DFT results

[r²SCAN+rVV10] Y3In3HfSe8 in R-3m (remark: without LO-TO splitting): maximum zone-center phonon frequency (no LO-TO splitting) = 210 cm⁻¹
[rVV10] TaMo2S5Se in P3m1: electronic density of states near the Fermi level (within about 0.2 eV) = 0.292 states/eV per atom, Hill-averaged shear modulus GH = 33.10 GPa, Young's modulus E in the Hill approximation = 82.94 GPa, C11 = 191.8 GPa, C12 = 56.85 GPa, C13 = 15.21 GPa
[r²SCAN+rVV10] Ra3Pb6Te2Se7 in P-31m, (5-1-42)-oriented surface: E_surf = 0.44 J/m2
[r²SCAN+U] TlSnVF6 in P1: magnitude of CQ(V) = 10.6 MHz, highest nuclear quadrupole resonance frequency of vanadium = 2.25 MHz
[HSE06] CrHfN2 in I41/amd: theoretical band gap Eg = 0.00 eV
[r²SCAN+D3(BJ)] Hg3Bi2S2Cl8 in C2/m, under biaxial strain of +1.6% in the (100) plane, other dimensions fixed: theoretical smallest direct gap = 3.350 eV [measured: unstrained Hg3Bi2S2Cl8 (C2/m): band gap 3.26 eV (optical measurement)]
[r²SCAN+rVV10] BaSn3S6 in P21/m: elastic tensor component C44 = 34.9 GPa, elastic tensor component C55 = 16.5 GPa, elastic tensor component C66 = 25.9 GPa, elastic tensor component C15 = -4.9 GPa, elastic tensor component C25 = 4.5 GPa, elastic tensor component C35 = -4.1 GPa
[r²SCAN] La8MgN5 in C2/m: mass density = 6.07 g/cm³
[r²SCAN+U] Cu5Mn2(PO4)4(OH)2 in P-1: shear elastic modulus = 47.0 GPa, modulus of elasticity in tension = 123 GPa, Poisson coefficient = 0.31, mass density = 4.26 g/cm³, bulk modulus under hydrostatic loading = 106 GPa, universal anisotropy factor AU = 0.64
[r²SCAN] ScHfZnAl in P4mm: plasma frequency ωp = 2.48 eV, rms Fermi velocity ⟨v_F²⟩^(1/2) = 3.45 ×10⁵ m/s, ρλ = 31.0 ×10⁻¹⁶ Ω m², smallest principal plasma frequency = 1.94 eV, maximum plasma frequency = 2.71 eV, ρλ product along the best axis = 27.2 ×10⁻¹⁶ Ω m²
[r²SCAN+rVV10] I-42m V3S(110) on Im-3m W(100): interfacial work of separation = 5.93 J/m2, closest atomic contact across the interface = 2.47 Å, ΔΦ (V3S relative to W) = -0.88 eV
[SCAN] CaBi2SnO6 in R3: electron effective mass = 0.99 m_0
[r²SCAN] RbLiTeO3·2H2O in P1: conduction-band effective mass at 13° from the a axis = 0.74 m_0, effective electron mass along a direction 13° from [010] = 0.90 m_0, electron mass 3° off the ab-plane normal = 2.5 m_0
[r²SCAN] Sr2CuZnO2Se2 in P3m1, calculated at 300 K: median velocity of phonons carrying heat along the worst-conducting direction = 1.6 km/s, τ_median of heat carriers along the axis of smallest κ = 15 ps
[r²SCAN] Fe2Pd5Pt5 in C2/m: elastic tensor component C46 = -0.5 GPa
[rev-vdW-DF2] 1T-TiSe2, 4 GPa, relaxed from P-3c1: enthalpy difference with respect to the R-3m structure = -78.06 meV/atom
[r²SCAN] Chevrel phase CaMo6S8: SC gap = 4.8 meV, relative spread of the superconducting gap = 30 %, London length λL = 210 nm, ξ = 2.5 nm, electronic specific heat coefficient γ including electron-phonon enhancement = 70 mJ/(K² mol of formula units), spin-summed Fermi-level DOS = 0.69 per eV per atom
[r²SCAN] high-temperature BaSiO3, neutral O vacancy, 4a position, fractional coordinates 0.18, 0.28, 0.54, oxygen-rich environment: formation energy without structural relaxation = 6.58 eV, change in net magnetic moment = 0.0 Bohr magnetons
[r²SCAN] Ta2Nb3C4 in C2/m, neutral Nb antisite on the Ta site, supercell of 27 atoms: electronic density of states near the Fermi level (within about 0.4 eV) = 0.315 states/eV per atom
[LAK] ZrOTe in P4/nmm: atomic volume = 21.6 Å3/atom
[r²SCAN+rVV10 shifted to the HSE06 gap] Sr3SbAs2 in P-62m: long-wavelength index of refraction = 2.93, optical dielectric constant = 8.57, RI at 589 nm = 3.04, birefringence in the long-wavelength limit = 1.051, double refraction for 589 nm light = 1.095, E_onset (direct absorption, α = 1/μm) = 1.78 eV
[r²SCAN+rVV10] C30H48O2 in P-1: electron effective mass = 13.00 m_0
[r²SCAN] TiFeIrAl in F-43m: highest LO frequency of the IR-active modes = 368 cm⁻¹
[r²SCAN] Pr3Ni13B2 in P6/mmm: largest local spin moment inside an atomic sphere, neglecting 4f moments = 0.49 Bohr magnetons